First-principles data

crystal  symmetry  system  method  remark  result  experimental value
intermetallic V₅WMo₄  P4/mmm  -  r2SCAN  -  bandwidth of hyperbolic dispersion 0.00 eV; ⟨ε2^inter⟩ (800–2500 nm) 32  -
Zr₃NiIr₂Zn₂In  Amm2  -  r2SCAN  -  interband ε2 at 3 eV 14; interband ε2 at 5 eV 10  -
KNa3  P63/mmc  dilute Cu solute  r2SCAN  -  solution enthalpy ΔH_sol of copper 1.30 eV; dissolution energy of copper at saturation 1.30 eV; relaxation volume of the Cu solute -53.3 Å3; solution enthalpy difference (at saturation minus from the element) 0.00 eV  -
erbium nickel boride (ErNi₄B)  P6/mmm  -  r2SCAN  -  EPC constant λ 0.24; share of the total EPC constant due to the three lowest-frequency phonon branches 16 %; critical temperature for superconductivity with the 4f electrons treated as nonmagnetic 0.00 K; SC transition temperature including gap anisotropy in the absence of 4f moments 0.00 K; γ (with electron-phonon mass enhancement) 6.3 mJ/(K² mol of formula units); N_↑(EF) + N_↓(EF) 0.36 per eV per atom  -
Pb₃(IO₃)₂Cl₄  C2/c  -  r2SCAN  -  mean vibrational wavenumber of the Pb sublattice 59 cm-1; mean vibrational wavenumber of the I sublattice 186 cm-1; mean vibrational wavenumber of the Cl sublattice 133 cm-1; mean vibrational wavenumber of the O sublattice 386 cm-1  -
Al₀.₇₅Ga₀.₂₅As/Al₀.₃₇₅Ga₀.₆₂₅As heterojunction grown on AlAs(001)  -  -  HSE06+SOC  -  conduction-band edge of Al₀.₃₇₅Ga₀.₆₂₅As above that of Al₀.₇₅Ga₀.₂₅As 0.042 eV; valence-band edge of Al₀.₇₅Ga₀.₂₅As above that of Al₀.₃₇₅Ga₀.₆₂₅As -0.227 eV; calculated band gap Eg of Al₀.₇₅Ga₀.₂₅As 1.971 eV; calculated band gap Eg of Al₀.₃₇₅Ga₀.₆₂₅As 1.786 eV  -
Cd3Hg2Se3Te2  Cm  -  HISS+SOC  -  calculated bandgap 0.7 eV  -
strontium aluminum germanide (Sr₃Al₂Ge₄)  C2/m  hole transport  HSE06+SOC  -  absolute Seebeck coefficient S(T = 900 K) at doping level N = 1e+18 cm⁻³ -15 uV/K; absolute Seebeck coefficient S(T = 900 K) at doping level N = 1e+19 cm⁻³ -1 uV/K; absolute Seebeck coefficient S(T = 900 K) at doping level N = 1e+20 cm⁻³ 91 uV/K; absolute Seebeck coefficient S(T = 900 K) at doping level N = 1e+21 cm⁻³ 75 uV/K  -
calcium lutetium sulfide (CaLu₂S₃)  P3̄m1  -  HSE06  doubtful: it includes the strain energy of another functional's geometry  formation enthalpy -2.1 eV atom⁻¹  -
WZ indium(III) arsenide  -  -  PET-OMat-S+D3(BJ) (machine-learned potential)  -  GH 24.62 GPa; Young's modulus (Voigt–Reuss–Hill average) 63.91 GPa; stiffness matrix element C11 87.18 GPa; stiffness matrix element C12 40.79 GPa; stiffness matrix element C13 28.15 GPa; stiffness matrix element C33 105.5 GPa  InAs (F-43m): shear modulus = 30.5 GPa (isotropic average), Young's modulus = 74 GPa
calcium gallium arsenide (CaGa₂As₂)  R3̄m  evaluated at temperature T = 300 K  r2SCAN  -  a-axis lattice thermal conductivity of a single 100 nm grain 5.9 W/m-K; phonon thermal conductivity in the b direction inside one 100 nm grain 5.9 W/m-K; c-axis lattice thermal conductivity of a single 100 nm grain 4.5 W/m-K  -
rubidium silver plutonium sulfide (RbAgPuS₃)  P2₁/m  -  r2SCAN+rVV10 shifted to the HSE06 gap  -  calculated excess of the optical onset over the energy gap 0.10 eV; direct absorption coefficient at 589 nm 13 per μm; theoretical maximum power conversion efficiency of a 0.5 μm thick solar cell from direct absorption 27.5 %  -
La6Ge3S14  P3  electrons  HSE06+SOC  -  absolute Seebeck coefficient S(T = 300 K) at doping level N = 1e+18 cm⁻³ -515 uV/K; absolute Seebeck coefficient S(T = 300 K) at doping level N = 1e+19 cm⁻³ -319 uV/K; absolute Seebeck coefficient S(T = 300 K) at doping level N = 1e+20 cm⁻³ -140 uV/K; absolute Seebeck coefficient S(T = 300 K) at doping level N = 1e+21 cm⁻³ -21 uV/K  -
K4SrPu3O12  R-3  -  r2SCAN+U  -  net magnetization 0.22 T  -
tin germanide (SnGe₃)  P3m1  uniaxial strain ∥ [112̄0]: -1%  GFN1-xTB (tight binding)  -  energy relative to the unstrained structure 0.583 meV/atom; uniaxial normal stress (compression negative) -0.674 GPa  -
intermetallic ScZr₂TiBi₂  I4mm  -  r2SCAN  -  volume 24 Å³/atom  -
2H-molybdenum(IV) selenide  -  -  PBEsol  -  volume 20 Å³/atom  -
intermetallic MgPd₂Cu  Fm3̄m  -  r2SCAN  -  volume 14 Å³/atom  -
zinc manganese aluminum sulfide (ZnMnAlS₄)  Imma  -  r2SCAN  -  F_vib(50 K) 43 meV/atom; F_vib(100 K) 41 meV/atom; F_vib(200 K) 28 meV/atom; F_vib(298 K) 5 meV/atom; F_vib(600 K) -106 meV/atom; F_vib(1000 K) -310 meV/atom  -
gallium aluminum nitride (GaAl₃N₄)  Cm  V(Al) center, Wyckoff 2a (0.75, 0, 0.08), at the chemical potential limit that most favors the defect  r2SCAN with HSE06 band edges  -  ΔHf (EF = E_VBM + Eg/2) 6.56 eV  -
intermetallic Ca₃LaRh₈  R3m  -  r2SCAN  -  unscreened Drude plasma energy 4.38 eV; smallest eigenvalue of the unscreened plasma frequency tensor 4.25 eV; lowest bulk plasmon energy 9.99 eV; Q_LSP (−ε′/ε″) at 633 nm 0.86; total solar absorptance of an opaque surface 32 %; visible transmittance T_vis at a film thickness of 10 nm 26 %  -
alpha-aluminium oxide  R3̄c  La(Al)–Ge(Al) pair  PBE0  -  pair binding energy for Ge(Al)[+1] + La(Al)[+2] → (Ge(Al)-La(Al))[+3] (positive = bound) -0.29 eV; pair binding energy for Ge(Al)[+1] + La(Al)[+1] → (Ge(Al)-La(Al))[+2] (positive = bound) 0.01 eV; pair binding energy for Ge(Al)[+1] + La(Al)[0] → (Ge(Al)-La(Al))[+1] (positive = bound) 0.32 eV; pair binding energy for Ge(Al)[−1] + La(Al)[0] → (Ge(Al)-La(Al))[−1] (positive = bound) 0.27 eV  -
pinchite (Hg₅O₄Cl₂)  -  -  HSE06  -  calculated smallest direct gap 1.53 eV; calculated band-gap energy (incl. SOC) 1.39 eV; calculated spin-orbit-corrected direct band-gap energy 1.50 eV  -
Ba2Au4AlSi3  P-4m2  -  r2SCAN  -  B0 81 GPa  -
alpha-AlF3  R-3c  -  r2SCAN  -  volume 11 Å³/atom  volume = 10.90 Å³/atom (diffraction)
AgCu₂PSe₄(110)  I4̄2m  Se termination above 2 Cu  r2SCAN  -  work function 5.6 eV  -
intermetallic Rh₄Al₂₁  Cmce  -  r2SCAN  -  bare plasma frequency ωpl 2.20 eV; Fermi velocity vF (rms) 3.81 ×10⁵ m/s; resistivity–mean free path product (ρλ) 42.5 ×10⁻¹⁶ Ω m²; minimum plasma energy ħω_p 1.04 eV; maximum Drude plasma frequency 2.65 eV; resistivity–mean free path product along the best axis 30.1 ×10⁻¹⁶ Ω m²  -
AuCuCoSn  Ama2  -  r2SCAN  -  net magnetic moment μ 0.4 μB/atom  -
eta-AuSn4  Ccce  -  r2SCAN  -  αa (300 K) 27.0 ×10⁻⁶ K⁻¹; linear thermal expansion coefficient αb at 300 K 11.4 ×10⁻⁶ K⁻¹; linear thermal expansion coefficient along the c axis at 300 K 21.0 ×10⁻⁶ K⁻¹  linear thermal expansion coefficient = 19.7 10⁻⁶/K (298 K, Bond X-ray diffractometry), linear thermal expansion coefficient = 22.92 10⁻⁶/K (along c, 298 K, Bond X-ray diffractometry)
NbBSe  R3̄m  -  r2SCAN+rVV10  -  shear modulus 51.3 GPa; elastic modulus 126 GPa; Poisson's ratio ν 0.23; ρ 6.68 g/cm³; bulk modulus 60.8 GPa; A^U 4.9  -
Hf2Ni9As  P4/mmm  -  r2SCAN  -  volume 12 Å³/atom  -
C₁₂H₁₆Cl₄CuN₂  C2/c  -  r2SCAN+rVV10  -  DOS effective mass md* of the conduction band 21 m₀; effective density of states in the conduction band at 300 K 2.4e+21 cm^-3; ΔE to next CB (same spin) 1.82 eV; hole DOS mass mdh 18 m₀; effective density of states at the valence band edge at 300 K 1.9e+21 cm^-3; splitting between the top valence band and the next same-spin band 0.14 eV  -